Calculated properties

Task: estimate the r²SCAN+rVV10 result for cubic magnesium sulfide in No. 223.
Answer: energy above the convex hull 173 meV per atom, cohesive energy of the solid 3.97 eV per atom and volumetric mass density 1.69 g cm⁻³
In the lab, MgS (Fm-3m) shows a cohesive energy of 185 kcal/mol (298 K). In the lab, MgS (cubic, Fm-3m) shows a density of 2.68 g/cm³ (298 K).

Q: What does HSE06 hybrid DFT give for orthorhombic TbTeI in No. 59 (remark: 4f levels left out)?
A: The theoretical Eg^dir is 2.03 eV, the theoretical band gap including spin-orbit coupling is 1.75 eV and the theoretical Eg^dir (with SOC) is 1.78 eV.

Task: estimate the r2SCAN meta-GGA result for tetragonal BaY₂PdO₅ in No. 127.
Answer: energy above the convex hull 5 meV per atom, cohesive energy of the solid 6.13 eV per atom and volumetric mass density 6.68 g cm⁻³

Q: What does r2SCAN meta-GGA give for orthorhombic SrCa₂Ir in No. 63?
A: The modulus of the calcium nuclear quadrupole coupling e²Qq/h is 2.09 MHz and the position of the highest-frequency peak in the calcium NQR spectrum is 0.444 MHz.

Q: What does HSE06 hybrid DFT give for monoclinic Li₂PdF₄ in No. 14?
A: The theoretical Eg^dir is 2.99 eV and the theoretical band gap including spin-orbit coupling is 2.95 eV.

Task: estimate the r²SCAN+rVV10 result for monoclinic BaGeSe₃ in No. 14.
Answer: volume per atom 29.6 Å3/atom

Q: What does r2SCAN meta-GGA give for tetragonal Hf₃VFe₄ in No. 123?
A: The Drude plasma energy ħΩ_p is 3.98 eV, the r.m.s. Fermi speed is 3.98 ×10⁵ m/s, the ρ0λ product is 13.8 ×10⁻¹⁶ Ω m², the min. plasma freq. is 3.62 eV, the largest intraband plasma frequency is 4.15 eV and the ρλ product along the best axis is 12.1 ×10⁻¹⁶ Ω m².

Task: estimate the rev-vdW-DF2 result for cubic Sc₅AgSe₈ in No. 216.
Answer: volume per atom 25.4 Å3/atom

Q: What does LDA+SOC give for tetragonal Ru₂Ni₄AlGe₅ in No. 139?
A: The electronic DOS in a window of about ±0.4 eV centered on the Fermi energy is 0.420 states/eV per atom.

Q: What does r2SCAN meta-GGA give for monoclinic ferric titanate(112̄) surface in No. 15?
A: The specific surface energy is 0.99 J/m².

Q: What does HSE06 with spin–orbit coupling give for tetragonal BaGe₂P₂ in No. 105?
A: The undoped conductivity σ divided by scattering time τ at 600 K is 2.5e-05 ×10¹⁸ per Ω m s and the undoped conductivity σ divided by scattering time τ at 900 K is 0.0027 ×10¹⁸ per Ω m s.

Task: estimate the r2SCAN meta-GGA result for tetragonal La₂PdCu₃Ge₄ in No. 115.
Answer: average net Bader charge per La atom 1.56 e, average net Bader charge per Pd atom -0.69 e, average net Bader charge per Cu atom -0.26 e and average net Bader charge per Ge atom -0.41 e

Q: What does r²SCAN+rVV10 give for monoclinic Y₃GeTaCl₅ in No. 6 (remark: the magnetic order is undecided)?
A: The maximum on-site magnetic moment is 0.07 Bohr magnetons, the Js is 0.00 T, the magnitude of the spin polarization at the Fermi level is 1 % and the energy by which FM order is favored over the best competing order is 3 meV per magnetic atom.

Q: What does r2SCAN meta-GGA give for orthorhombic BaYAgS₃ in No. 63 (for T = 300 K)?
A: The κ-weighted median phonon group velocity for transport along the least conductive direction is 1.7 km/s and the κ-weighted median phonon lifetime for transport along the least conductive direction is 16 ps.

Q: What does r2SCAN meta-GGA give for tetragonal La₂Au₃GaGe₄ in No. 115?
A: The bare Drude plasma energy is 3.24 eV, the minimum principal-axis bare plasma energy ħω_p,min is 2.49 eV, the lowest plasmon frequency is 13.15 eV, the plasmonic figure of merit −ε′/ε″ at 633 nm is 0.07, the fraction of incident sunlight absorbed by an opaque specimen is 38 % and the VLT (10 nm film) is 20 %.

Q: What does DD-r²SCANH give for CuAlTe2 in I-42d (at 1.5 GPa)?
A: The theoretical minimum vertical band gap is 2.221 eV.
Experiment gives CuAlTe2 (I-42d) at ambient pressure a band gap of 2.06 eV (approximate).

Task: estimate the DFT (PBEsol) result for tetragonal BaCdMnZn₂As₂O₂ in No. 107.
Answer: volume per atom 17.2 Å3/atom

Task: estimate the HSE06 hybrid DFT result for cubic arsenic in No. 217.
Answer: theoretical Eg^dir 2.80 eV
As measured, As (Cmce) has a band gap of 0.29 eV (quoted from a scanning tunnelling study).

Q: What does r2SCAN meta-GGA give for tetragonal Mg₂AgGa in No. 123?
A: The average net Bader charge per Mg atom is 1.56 e, the average net Bader charge per Ag atom is -1.60 e and the average net Bader charge per Ga atom is -1.51 e.

Task: estimate the r2SCAN meta-GGA result for trigonal YbRu₂O₆ in No. 162.
Answer: mh* (ab plane) 7.2 mₑ and mh* along c 7.0 mₑ

Q: What does vdW-DF3-opt2 give for monoclinic LiNdTe₅Se in No. 11?
A: The ΔEf is -0.72 eV per atom.

Task: estimate the r2SCAN meta-GGA result for monoclinic Rh₂CuZn₆ in No. 12.
Answer: D(EF) 0.32 per eV per atom

Task: estimate the DFT (PBEsol) result for UBi2O6 in P-3m1 (+1% biaxial strain in the (0001) plane).
Answer: wavenumber of the lowest-lying optical phonon at the Brillouin zone centre (negative if imaginary) 65.03 1/cm, ε∞ (isotropic average) 7.814, polarization-averaged long-wavelength refractive index 2.795 and signed birefringence (nε − nω) -0.043

Q: What does DFT (PBEsol) give for Sn2Ge3C in P3m1 (+1.2% biaxial strain in the (10-10) plane)?
A: The electronic DOS in a window of about ±0.2 eV centered on the Fermi energy is 0.129 states/eV per atom, the E(ε) − E(0) is 2.942 meV per atom and the average in-plane stress (tensile positive) is 1.714 GPa.

Q: What does AM05 give for a free-standing 2D crystal of Pt₃S₂Te₃Se (remark: doubtful: it includes the strain energy of another functional's geometry)?
A: The ΔEf is -0.23 eV per atom.

Q: What does r²SCAN with HSE06 band edges give for a Ca-on-Ge antisite (Ca_Ge) in monoclinic CaGeSiO₅ in No. 15?
A: The (-/2-) CTL above the VBM is 2.31 eV and the (-/2-) CTL below the CBM is 3.41 eV.

Q: What does HSE06 hybrid DFT give for MgPbP2 in I-42d (+2.4% uniaxial strain along [001])?
A: The electron effective mass m* is 0.11 mₑ.

Q: What does r²SCAN+rVV10 give for cubic PtSnSe in No. 198 (gap: HSE06, wavelength: 589, thickness: 500)?
A: The theoretical Kane energy parameter of the lowest vertical band-to-band transition is 0.39 eV.

Q: What does r2SCAN meta-GGA give for cubic SrFeAl₃ in No. 221?
A: The magnetization M is 0.18 Bohr magnetons per atom.

Q: What does r²SCAN with spin–orbit coupling give for holes in rhombohedral Ag₆MgF₈ in No. 148 (remark: The undoped crystal's own electrons and holes change the coefficient by 10 μV/K or more up to 10¹⁸ per cm³ at 600 K and up to 10²⁰ at 900 K, and the second set's often at heavier doping and lower temperature too. Those values, of which some even have their sign reversed, hang on the gap, and on giving electrons and holes the same relaxation time. r2SCAN usually makes a gap too narrow. HSE06 gives these bands a gap of 2.28 eV; The holes are so heavy that they may hop rather than move in bands, which the calculation assumes)?
A: The Seebeck coefficient at 600 K and a carrier concentration of 1e+18 cm⁻³ is 614 μV/K, the Seebeck coefficient at 600 K and a carrier concentration of 1e+19 cm⁻³ is 693 μV/K, the Seebeck coefficient at 600 K and a carrier concentration of 1e+20 cm⁻³ is 498 μV/K and the Seebeck coefficient at 600 K and a carrier concentration of 1e+21 cm⁻³ is 299 μV/K.

Q: What does r²SCAN+rVV10 give for amorphous Ti85Bi8Si7 oxide (remark: a learned potential made the glass)?
A: The specific mass is 4.25 g cm⁻³.

Q: What does a calculation of effective masses (r²SCAN on HSE06's structure, without spin-orbit coupling) give for Sr3MoO6 in R-3?
A: The VB1–VB2 splitting at the VBM is 0.08 eV.